Simulation summary

* Fe1 Ga1 Hf1 Rh1 (F-43m): DFT (r2SCAN) bare plasma frequency ωpl 1.06 eV, rms Fermi velocity ⟨v_F²⟩^(1/2) 2.50 ×10⁵ m/s, figure of merit ρ0λ 137 ×10⁻¹⁶ Ω m²
* cubic perovskite barium metastannate, fluorine dopant on an oxygen site (F_O): r2SCAN with HSE06 band edges (remark: further charges may be stable) (+/0) defect level above the top of the valence band 2.50 eV, (+/0) defect level below the bottom of the conduction band 0.01 eV
* Be2 P4 Pb1 Sn1 (I-4): PET-OMAD-S (machine-learned potential) lowest ω_opt(Γ) (< 0 if imaginary) 84.84 1/cm
* chalcopyrite copper indium selenide: RPBE longitudinal acoustic velocity (vL) 3.74 km s⁻¹, speed of sound (shear) 1.99 km s⁻¹, Debye temperature 219 K [expt.: longitudinal speed of sound 4.143 km/s (polycrystal, 295 K, ultrasonic pulse-echo), transverse speed of sound 2.1 km/s (diamond-like, literature experiment), Debye temperature 228 K (calorimetric, adiabatic microcalorimetry from 2 K)]
* In4Sn3O12 (P1), Sn vacancy, site 1a at 0.26 0.08 0.54: hybrid DFT (HSE06) (remark: further charges may be stable) (2+/+) defect level above the top of the valence band 0.94 eV, (2+/+) defect level below the bottom of the conduction band 1.80 eV, (+/0) defect level above the top of the valence band 1.57 eV, (+/0) defect level below the bottom of the conduction band 1.17 eV
* As1 Se3 Sn1, nanosheet, two monolayers stacked with a 180° twist, selenium above deeper-lying selenium: BEEF-vdW DOS near EF (about ±0.2 eV) 0.596 states/eV per atom, interlayer binding energy of the bilayer 0.206 J/m^2
* diaspore (AlO(OH)) (Pnma), at 300 K: DFT (r2SCAN) phononic part of the thermal conductivity 29 W/m·K, lattice thermal conductivity κ_pure of isotopically pure material 29 W/m·K, lattice thermal conductivity at a grain size of 100 nm 20 W/m·K, lattice thermal diffusivity 9.8 mm²/s, volumetric heat capacity at constant volume 2.95 MJ/(m³ K), Cv-weighted anharmonic phonon linewidth as % of frequency 0.71 [expt.: AlO(OH) (Pmn21): thermal conductivity 10.9 W/(m K) (polycrystal, 295 K, time-domain thermoreflectance)]
* Cu1 F6 Pd1 Sr1 (C2): r2SCAN+U average Bader charge of Sr 1.75 e, average Bader charge of Cu 1.46 e, average Bader charge of Pd 1.30 e, average Bader charge of F -0.75 e
* SrAg6In4 (P3), Tl substituting for In (11-fold site), 1 in 12: DFT (r2SCAN) substitutional energy 0.4 eV
* spinel zinc aluminum sulfide: r2SCAN+rVV10 atomic volume 18 Å³/atom [expt.: volume 17.88 Å³/atom (diffraction)]
* H6 Mg2 Os1 (Fm-3m): r2SCAN shifted to the HSE06 gap direct optical absorption onset E_onset at 10 μm⁻¹ 5.54 eV, direct optical absorption coefficient α at λ = 589 nm 0.00 per μm, ideal solar cell efficiency for a 0.5 μm thick absorber with direct absorption only 0.0 %
* monoclinic Y2GeO5(10-1)/orthorhombic P(010), lattice match 2: r2SCAN+rVV10 W_sep 0.378 J/m^2, minimum atom–atom distance between film and substrate 2.84 Å, potential step due to the interface dipole 0.496 eV
* Li2VF5·H2O (P-1): r2SCAN+U distance between the nearest oxygen and hydrogen atoms 0.98 Å, distance between the nearest hydrogen and fluorine atoms 1.72 Å, distance between the nearest lithium and fluorine atoms 1.83 Å, distance between the nearest vanadium and fluorine atoms 1.90 Å
* Ga1 Mn1 Ru1 Ta1 (F-43m): DFT (PBEsol) Debye temperature ΘD from the average sound velocity 409.8 K
* Zr2CuGa3 (Fmmm): DFT (r2SCAN) average Bader charge of Zr 1.39 e, average Bader charge of Cu -0.67 e, average Bader charge of Ga -0.70 e
* Br1 Na1 O6 Ra2 (Fm-3m), (001) biaxial strain, ε = -1.5%: DFT (PBEsol) atomic volume 14 Å³/atom
* dehydroxylated pyrophyllite (Al2Si4O11) (P-1), electrons: HSE06 with spin–orbit coupling thermoelectric power at 300 K and a carrier density of 1e+18 cm⁻³ -405 μV K⁻¹, thermoelectric power at 300 K and a carrier density of 1e+19 cm⁻³ -214 μV K⁻¹, thermoelectric power at 300 K and a carrier density of 1e+20 cm⁻³ -68 μV K⁻¹
* Hg1 Pu1 Rb1 Se3 (Cmcm): r2SCAN+rVV10 distance to the convex hull 0.0 meV atom⁻¹, E_coh 3.54 eV per atom, mass per unit volume 7.06 g/cm³, E_form (SOC) -1.305 eV per atom
* Si3 V12 W1 (Pmmm): DFT (r2SCAN) mean atoms-in-molecules (AIM) basin volume for V 11.3 Å^3, mean atoms-in-molecules (AIM) basin volume for W 21.2 Å^3, mean atoms-in-molecules (AIM) basin volume for Si 17.8 Å^3
* rhombohedral dibismuth tritelluride (R-3m), uniaxial strain ∥ [1-100]: -3.6%: PET-OMat-S+D3(BJ) (machine-learned potential) atomic volume 33 Å³/atom [expt.: unstrained Bi2Te3 (R-3m): volume 33.95 Å³/atom (diffraction)]
* C2 K1 O6 Tb1 (C2/c): DFT (r2SCAN) VB1–VB2 splitting 0.36 eV
* Al1 In1 Pd4 Sc6 (I4/mmm): DFT (LDA) (remark: doubtful: it includes the strain energy of another functional's geometry) formation energy per atom -0.8 eV per atom
* Ba2Au2CoO2Se2 (I4/mmm): hybrid DFT (HSE06) (remark: doubtful: it relaxed to a cell whose proportions differ from the given one's by over 8%) formation energy per atom -1.4 eV per atom
* monazite holmium(III) phosphate: hybrid DFT (HSE06) mass per unit volume 6.41 g/cm³, signed distance to the hull of all other phases (positive above) 54 meV atom⁻¹